First-principles data

hybrid DFT (HSE06) predicts that Sc5Ga3N8 [P4mm] has a calculated E_gap of 1.44 eV.

DFT (r2SCAN) gives Ba2Zn3InAl4 [P-4m2] a calculated E_gap of 0.00 eV.

DFT-PBEsol predicts that Ta11NbCr4 intermetallic [Pm-3m] (uniaxial [111] strain of +2%, laterally clamped) has a calculated E_gap of 0.00 eV.

hybrid DFT (HSE06) gives barium lead indium bromide (BaPbIn2Br6) [R3] a calculated E_gap of 2.81 eV.

HSEsol gives CdI2-type HfS2 a calculated E_gap of 1.87 eV. When it is measured, the band gap is 1.96 eV (1T octahedral layered).

DFT-PBEsol predicts that Fe9Al2Pt intermetallic [P-3m1] (using the Fe9Al2In cell parameters) has a calculated E_gap of 0.00 eV.

DFT (r2SCAN) gives CdMg3S2Te2 [Pm] a calculated E_gap of 1.48 eV.

hybrid DFT (HSE06) predicts that Pb4CdSe3Te2 [C2/m] has a calculated E_gap of 0.99 eV.

hybrid DFT (HSE06) gives scandium palladium platinum antimonide (Sc2PdPtSb2) [Pm] a calculated E_gap of 0.57 eV.

SCAN0 gives tetragonal CaTiO3 [I4/mcm] (uniaxial [001] strain of -2.25%, laterally clamped) a calculated E_gap of 4.95 eV. Experimentally, unstrained CaTiO3 (perovskite, Pnma) has a band gap of 3.56 eV.

GW (G0W0 from r2SCAN) gives Ag2TeS3 [Cc] a calculated E_gap of 2.21 eV.

DFT (r2SCAN) predicts that BaPdAu2In4 [R-3m] has a calculated E_gap of 0.00 eV.

hybrid DFT (HSE06) gives barium iridium boride (BaIr2B2) [Fddd] a calculated E_gap of 0.00 eV.

hybrid DFT (HSE06) gives barium copper arsenide (BaCuAs) [I4_1md] a calculated E_gap of 0.72 eV.

r2SCAN+U predicts that nickel fluoride (NiF3) [C2/c] has a calculated E_gap of 0.00 eV.

DFT (r2SCAN) predicts that LaMg3Sn2 intermetallic [C2/m] has a calculated E_gap of 0.00 eV.

hybrid DFT (HSE06) gives Cr2OCl2 [Fddd] a calculated E_gap of 3.86 eV.

r2SCAN+SOC gives Mg5Se2Te3 [I-4m2] (+1.6% [001] uniaxial strain) a calculated E_gap of 2.53 eV.

hybrid DFT (HSE06) predicts that C16H18Cs2N4O12V2 [P-1] has a calculated E_gap of 2.46 eV.

hybrid DFT (HSE06) gives Mn3TiSe6 [R3] a calculated E_gap of 0.00 eV.

hybrid DFT (HSE06) gives copper scandium aluminum oxide (Cu3Sc2AlO6) [C2/m] a calculated E_gap of 3.56 eV.

hybrid DFT (HSE06) gives BaCu2Sn intermetallic [R-3m] a calculated E_gap of 0.00 eV.

hybrid DFT (HSE06) gives C2H3CuN4S [P2_1/c] a calculated E_gap of 3.62 eV.

DD-RSH-CAM gives SrSiAs2 [I-42d] a calculated E_gap of 1.36 eV.

GW (G0W0 from r2SCAN) predicts that zinc-blende BeS [F-43m] (-0.5% biaxial strain in the (111) plane) has a calculated E_gap of 4.67 eV. Experiment gives unstrained BeS (F-43m) a band gap of 5.5 eV.

hybrid DFT (HSE06) gives Y4Si2O7S3 [I41/amd] a calculated E_gap of 3.53 eV. In experiments on it, the band gap is 3.6 eV (approximate).

hybrid DFT (HSE06) predicts that strontium platinum oxide (Sr4PtO6) [R-3c] has a calculated E_gap of 3.96 eV.

hybrid DFT (HSE06) gives calcium aluminum sulfide (CaAl4S7) [Pmn2_1] a calculated E_gap of 4.52 eV.

B3LYP predicts that xenotime YPO4 [I4_1/amd] has a calculated E_gap of 8.00 eV. Experiment gives it an optical gap of 8.55 eV (powder, 7 K, exciton peak in VUV luminescence excitation spectrum).

hybrid DFT (HSE06) predicts that Ag3Sn2Ge3P6 [I-43m] has a calculated E_gap of 0.50 eV.

vdW-DF-cx predicts that Hf3BN2 [Immm] has a calculated E_gap of 0.00 eV.

HSE03 predicts that V2MoMn intermetallic [F-43m] has a calculated E_gap of 0.00 eV.